Calculated properties

## antifluorite sodium selenide
GGA-PBEsol results
lowest zone-centre optic mode frequency (negative when imaginary): 158.9 cm^-1
lattice thermal conductivity at 300 K, averaged over x, y and z: 4.263 W m⁻¹ K⁻¹
lattice thermal conductivity (κ_xx + κ_yy + κ_zz)/3 at 300 K with one isotope per element: 4.310 W m⁻¹ K⁻¹

## Mg4SiP4 (space group P-43m)
HSE results
computed E_g (direct): 0.11 eV

## ZrTiC2 (space group #123)
SCAN results
remark: doubtful: it includes the strain energy of another functional's geometry
formation energy referenced to the Fm-3m phases of ZrC and TiC: 105.0 meV atom⁻¹

## Nb3CN2 (space group #155), neutral C monovacancy, 24 atoms per supercell, pure elements as reference
GGA-PBE results
remark: doubtful: it includes the strain energy of another functional's geometry
formation energy E_f: 1.62 eV

## Sb2TeSe2 (space group #164)
r2SCAN+rVV10 results
volume: 29.5 Å³ per atom
observed: Sb2TeSe2 (R3m): volume 28.79 Å³/atom (diffraction)

## NiAs-type manganese(II) oxide (space group #194)
HSE results
computed E_g: 3.03 eV
observed: MnO (Fm-3m): band gap 3.6 eV

## LaBeAlSi2 (space group #156)
r²SCAN results
ρ_calc: 3.73 g/cm3
atomisation energy per atom: 4.46 eV atom⁻¹
density of states at the Fermi level: 0.153 per eV per atom

## LiNiSe2 (space group #164)
r2SCAN+rVV10 results
volume: 16.9 Å³ per atom

## Hf2CuZnSi4 (space group P-4m2)
PET-OMAD-S (machine-learned potential) results
elastic constant C44: 103.8 GPa

## WNb3 (space group #123)
GGA-PBE results
near-Fermi-level density of states (DOS, window half-width ≈ 0.2 eV): 1.018 states/eV per atom
Fermi-surface average of v_F: 5.687 10⁵ m/s

## AuSn2 (space group #225)
GGA-PBEsol results
ΔE_f: -0.15 eV atom⁻¹
observed: AuSn2 (Pbca): formation enthalpy -42.5 kJ/mol, or -0.147 eV per atom (by solution calorimetry)

## ZnHgSeTe (space group #160)
HSE results
computed E_g^dir: 0.271 eV

## ThCr2Si2-type SrPd2Sb2 (space group I4/mmm)
r²SCAN results
solar absorptivity of a planar surface: 48 %
LSPR quality factor −ε′/ε″ (λ = 633 nm): 0.03
R(633 nm): 46 %
visible light transmittance of a film 10 nm thick: 41 %

## CdTe doped to 10^16.65 cm⁻³ with phosphorus and grown at 800 °C in 10^0 bar of hydrogen with the anion chemical potential a fraction 0.2 of the way from the anion-poor to the anion-rich limit
VASP (PBEsol with hybrid band edges) results
base-10 logarithm of the hole concentration per cm³: 16.57
acceptor ionization energy: 0.0498 eV
log10 dopant solubility [cm^-3]: 18.49
dopant supersaturation: -0.665 eV

## NiAs-type nickel antimonide, +1.5% axial strain in the [0001] direction
GGA-PBEsol results
near-Fermi-level density of states (DOS, window half-width ≈ 0.2 eV): 0.489 states/eV per atom
Fermi-surface average of v_F: 6.330 10⁵ m/s
direction-averaged Drude plasma frequency: 6.441 eV
bare in-plane plasma frequency ω_p,ab: 6.605 eV
free-carrier plasma energy in the c direction: 6.099 eV
bulk resistivity × MFP, directional mean: 9.633 10⁻¹⁶ Ω m²

## RbAu2Zn3 (space group P6/mmm)
r²SCAN results
net magnetization: 0.00 μ_B/atom

## BaSrTaSbO6 (space group #146)
the Bethe-Salpeter equation (on r2SCAN's bands) results
BSE binding energy of the lowest singlet exciton: 0.385 eV
energy offset ΔE of the lowest optically bright exciton from the lowest singlet state: 0.000 meV
total oscillator strength of the lowest bright exciton: 1.42 per nm³
polarization-maximized oscillator strength of the lowest bright excitonic transition: 2.1 per nm³
E(S_1) − E(T_1): 528.4 meV

## MnFeAuAl (space group #216), keeping the MnFeNiAl lattice
GGA-PBEsol results
near-Fermi-level density of states (DOS, window half-width ≈ 0.2 eV): 0.501 states/eV per atom
Fermi-surface average of v_F: 3.997 10⁵ m/s
spin polarization near the Fermi level: 14.84 %
modulus of rigidity (Hill average): 83.26 GPa
Young's modulus E in the Hill approximation: 231.9 GPa
elastic constant C11: 392.1 GPa

## Ba2CaBr3Cl3 (space group #189)
r2SCAN+rVV10 results
maximum electromechanical coupling coefficient k_t²: 10.6 %
maximum longitudinal piezoelectric strain coefficient: 46.5 pC/N
piezoelectric coefficient e_33 along the direction of its maximum: 0.82 C m⁻²
maximum piezoelectric voltage constant g_33: 263.2 mV m/N
hydrostatic piezoelectric coefficient d_h: 0.0 pC/N
largest shear piezoelectric strain constant: 93.1 pC/N

## Li2AuF5 (space group #140)
r²SCAN results
ρ_calc: 4.32 g/cm3
energy relative to the most stable decomposition products: 85 meV atom⁻¹
atomisation energy per atom: 3.52 eV atom⁻¹

## ThTe2I2 (space group #12), 2D slab, 2L
rVV10 results
energy of cleavage: 0.31 J m-2

## Cs3Hf2Cl9 (space group #194)
r2SCAN+rVV10 results
ΔE_f: -2.26 eV atom⁻¹

## YLuO3 (space group P3m1), +3.6% biaxial strain in the (0001) plane, other dimensions held
HSE results
computed E_g^dir: 5.334 eV

## InAl2N3 (space group #119), -4.5% biaxial (001) strain at constant perpendicular cell length
optB88-vdW results
E_strain: 64.62 meV atom⁻¹
mean in-plane normal stress in the tension-positive convention: -20.53 GPa

## BaSr2TiO5 (space group #71)
HSE results
computed E_g (direct): 4.31 eV

## Sc2TcCu (space group #123)
phonons alone in r2SCAN, at 300 K results
electron mean free path λ (300 K): 7.3 nm

## NaCl-type strontium sulfide
GGA-PBE results
Poisson's ratio (Hill): 0.228
polycrystalline longitudinal sound velocity: 5.066 km/s
aggregate shear-wave velocity V_S: 3.008 km/s
Debye temperature derived from elastic moduli: 327.6 K

## Ti2HfC2N (space group #107), keeping the Ti2VC2N lattice
GGA-PBEsol results
ρλ along the c-axis: 10.80 10⁻¹⁶ Ω m²

## SrTiO3 (STO) (space group #46)
HSE results
computed E_g: 3.48 eV
observed: SrTiO3 (Pm-3m): band gap 3.22 eV (ellipsometry)

## H in Rh containing 25 ppm Ir at 150 °C and −1 GPa
GGA-PBE results
remark: positive pressure is hydrostatic tension
E_m: 0.488 eV
trap binding energy E_b: -0.0127 eV

## CsNbMoO6 (space group #46)
r²SCAN results
ion-clamped dielectric constant: 4.98
wavenumber of the lowest optical phonon at the Γ point: -245 cm^-1
top of the phonon spectrum at Γ with the LO–TO correction applied: 921 cm^-1

## HgTh(AsO4)2 (space group #82)
r2SCAN+rVV10 results
ΔE_f: -2.00 eV atom⁻¹